Cu2Al3 (space group P-3m1), Zn substituting for Al (6-fold site), 1 in 18 by r2SCAN => a-axis lattice constant 4.102 angstrom, cell length c 4.980 angstrom, average distance from the impurity site to the 6 nearest atoms 2.503 angstrom, atomic volume change ΔΩ/Ω0 -0.146 %
BIBO (BiB3O6) by BLYP (remark: it relaxed far from the starting structure) => a-axis lattice constant 6.872 angstrom, lattice parameter b 5.731 angstrom, cell length c 6.802 angstrom, β angle 104.26 degrees; vs expt.: a = 7.116, b = 4.993, c = 6.508 Å (monoclinic, crystal structure from earlier work, on the paper's own axes)
beta-CdTeO3 by RPBE (remark: it relaxed far from the starting structure) => a-axis lattice constant 8.027 angstrom, lattice parameter b 14.776 angstrom, cell length c 11.586 angstrom; vs expt.: a = 7.458, b = 14.522, c = 11.046 Å (293 K, diffraction, on the paper's own axes)
Cs2La2SSe3 (space group P3m1, #156), arsenic substituting for selenium (site 2 of 3), 8.33% As by r2SCAN => a-axis lattice constant 4.438 angstrom, cell length c 16.67 angstrom, average distance from the impurity site to the 3 nearest atoms 3.067 angstrom, atomic volume change ΔΩ/Ω0 0.231 %
Ba3LaSn2O9 (space group P-3m1, #164) by r2SCAN => a-axis lattice constant 6.041 angstrom, cell length c 7.545 angstrom
FeHgO (space group C2/m) by PBEsol => a-axis lattice constant 8.821 angstrom, lattice parameter b 3.588 angstrom, cell length c 6.154 angstrom, mass density 9.542 g/cc, average nearest-neighbor distance 2.105 angstrom, angle between the a and c axes of the conventional cell 103.2 degrees
Al2CO (space group P-4m2, #115) by r2SCAN => a-axis lattice constant 3.272 angstrom, cell length c 4.133 angstrom, mass density 3.075 g/cc, average nearest-neighbor distance 1.924 angstrom, d_min(C–first shell) 1.912 angstrom, longest C–X distance (X = first-shell neighbor) 1.912 angstrom; vs expt.: Al2CO (wurtzite type, P63mc): density = 3.09 g/cm³ (X-ray density, x-ray diffraction)
SnHfSiGeO7 (space group P1, #1) by r2SCAN => a-axis lattice constant 4.751 angstrom, lattice parameter b 5.593 angstrom, cell length c 5.629 angstrom, mass density 5.874 g/cc, average nearest-neighbor distance 1.765 angstrom, d_min(O–first shell) 1.628 angstrom
Yb5Cu2Cd (space group Fmmm, #69), tantalum substituting for ytterbium (3-fold site), 1 in 20 by PBEsol => a-axis lattice constant 10.66 angstrom, lattice parameter b 10.70 angstrom, cell length c 13.55 angstrom, average distance from the impurity site to the 3 nearest atoms 2.624 angstrom, atomic volume change ΔΩ/Ω0 -2.634 %
alpha-PbO2-type GeO2, copper substituting for germanium, 1 in 8 by r2SCAN => a-axis lattice constant 4.313 angstrom, lattice parameter b 5.351 angstrom, cell length c 4.773 angstrom, average distance from the impurity site to the 6 nearest atoms 1.933 angstrom, atomic volume change ΔΩ/Ω0 0.587 %
Hf2ZrTiSe8 (space group P2, #3), +0.8% biaxial strain in the (100) plane by r²SCAN+D3(BJ) => a-axis lattice constant 6.122 angstrom, lattice parameter b 7.482 angstrom, cell length c 6.472 angstrom, mass density 6.318 g/cc, average nearest-neighbor distance 2.619 angstrom, d_min(Ti–first shell) 2.585 angstrom
rock-salt HfC (space group Fm-3m, #225) by BLYP => a-axis lattice constant 4.700 angstrom; vs expt.: a = 4.64 Å
BiVO2(SeO3)2 (space group P21/c, #14) by r2SCAN => a-axis lattice constant 6.838 angstrom, lattice parameter b 7.132 angstrom, cell length c 27.318 angstrom, β angle 90.33 degrees
PdCo3SiGe3 (space group Cm, #8), -0.8% biaxial strain in the (100) plane by r2SCAN => a-axis lattice constant 11.74 angstrom, lattice parameter b 3.561 angstrom, cell length c 5.388 angstrom, mass density 8.213 g/cc, average nearest-neighbor distance 2.313 angstrom, d_min(Co–first shell) 2.215 angstrom
LaAg2Ga2 (space group I4/mmm, #139) by PBEsol => a-axis lattice constant 4.443 angstrom, cell length c 10.33 angstrom, mass density 8.046 g/cc, average nearest-neighbor distance 2.690 angstrom
YbMn2Ge2 (space group I4/mmm, #139), +1.6% biaxial strain in the (001) plane by r2SCAN (remark: not the ground state) => a-axis lattice constant 4.218 angstrom, cell length c 10.75 angstrom, mass density 7.434 g/cc, average nearest-neighbor distance 2.676 angstrom, d_min(Yb–first shell) 3.239 angstrom, longest Yb–X distance (X = first-shell neighbor) 3.417 angstrom; vs expt.: unstrained YbMn2Ge2 (I4/mmm): a = 4.043, c = 10.941 Å (diffraction)
SrAuCuSi2 (space group I-4m2, #119) by r2SCAN => a-axis lattice constant 4.283 angstrom, cell length c 10.12 angstrom, mass density 7.232 g/cc, average nearest-neighbor distance 2.622 angstrom, d_min(Sr–first shell) 3.259 angstrom, longest Sr–X distance (X = first-shell neighbor) 3.315 angstrom
HgIn2Te4 (space group I-42m) by PBE+D3 => a-axis lattice constant 6.200 angstrom, cell length c 12.558 angstrom; vs expt.: a = 6.186, c = 12.37 Å (defect stannite)
GdAgGe (space group P-62m, #189) by BEEF-vdW => a-axis lattice constant 7.306 angstrom, cell length c 4.282 angstrom; vs expt.: a = 7.17, c = 4.241 Å (hexagonal ZrNiAl-type, single crystal, 300 K, powder XRD)
AuSi15C16 (space group Cm, #8) by r2SCAN => a-axis lattice constant 10.21 angstrom, lattice parameter b 12.41 angstrom, cell length c 7.411 angstrom
SrIn4Ga3 (space group P4/mmm, #123), lithium substituting for gallium (5-fold site), 1 in 12 by r2SCAN => a-axis lattice constant 4.864 angstrom, cell length c 8.397 angstrom, average nearest-neighbor distance at the doped site 2.424 angstrom, atomic volume change ΔΩ/Ω0 -0.874 %
Zn4AlGaO7 (space group P63/mmc, #194) by r2SCAN => a-axis lattice constant 3.165 angstrom, cell length c 33.01 angstrom, mass density 5.454 g/cc, average nearest-neighbor distance 1.946 angstrom
WSSe (space group P-3m1, #164) by r²SCAN+D3(BJ) => a-axis lattice constant 3.233 angstrom, cell length c 12.74 angstrom, mass density 8.491 g/cc, average nearest-neighbor distance 2.449 angstrom, d_min(W–first shell) 2.412 angstrom, longest W–X distance (X = first-shell neighbor) 2.524 angstrom
SbSeI (space group Pnma, #62) by r2SCAN => a-axis lattice constant 9.069 angstrom, lattice parameter b 4.172 angstrom, cell length c 10.745 angstrom; vs expt.: a = 8.698, b = 4.127, c = 10.412 Å (structure determination, on the paper's own axes)
1T-PdTe2, chlorine substituting for tellurium, 1 in 36 by r2SCAN (remark: doubtful: the k-mesh, or the interpolation on it, may be too coarse) => a-axis lattice constant 4.068 angstrom, cell length c 5.221 angstrom
ZnS2 (space group Pa-3, #205) by revPBE+D3 => a-axis lattice constant 5.873 angstrom; vs expt.: a = 5.954 Å (pyrite, synthesized under high pressure)
In2AlTeSe2 (space group Cm, #8), -3% biaxial strain in the (001) plane by HSE06+D3 => a-axis lattice constant 20.33 angstrom, lattice parameter b 3.905 angstrom, cell length c 9.165 angstrom, mass density 5.125 g/cc, average nearest-neighbor distance 2.585 angstrom, d_min(In–first shell) 2.590 angstrom
stannite-type Cu2HgGeS4 by HSE06 => a-axis lattice constant 5.519 angstrom, cell length c 10.60 angstrom, mass density 5.437 g/cc, average nearest-neighbor distance 2.303 angstrom, d_min(Hg–first shell) 2.561 angstrom, longest Hg–X distance (X = first-shell neighbor) 2.561 angstrom; vs expt.: a = 5.48, c = 10.532 Å (powder X-ray diffraction), density = 5.53 g/cm³ (stannite, 300 K, X-ray)
Nb2S3Te, sheet, +1.6% uniaxial strain along a shortest lattice vector by r2SCAN => a-axis lattice constant 3.493 angstrom, lattice parameter b 5.921 angstrom, average nearest-neighbor distance 2.527 angstrom, out-of-plane distance between the outermost atoms 3.481 angstrom, d_min(S–first shell) 2.458 angstrom, longest S–X distance (X = first-shell neighbor) 2.490 angstrom
Cu5Si (space group Cm, #8), germanium substituting for silicon, 1 in 6 by r2SCAN => a-axis lattice constant 9.300 angstrom, lattice parameter b 2.651 angstrom, cell length c 5.926 angstrom, average distance from the impurity site to the 12 nearest atoms 2.566 angstrom, atomic volume change ΔΩ/Ω0 0.800 %
Y5Ru4Ga (space group P4/mmm, #123) by r2SCAN => a-axis lattice constant 3.429 angstrom, cell length c 17.20 angstrom
Rb2CuCl4 (space group Cmce, #64) by PBE => a-axis lattice constant 15.761 angstrom, lattice parameter b 7.329 angstrom, cell length c 7.329 angstrom; vs expt.: a = 15.54 Å (295 K, neutron powder diffraction, on the paper's own axes)